Computed values

At the an estimate of Ce³⁺'s light (r²SCAN+U ΔSCF and a learned potential's force constants, scaled to measurement) level, BaSi2O2N2 (P21/c) shows a predicted energy of the 5d–4f luminescence of Ce³⁺ of 3.35 eV.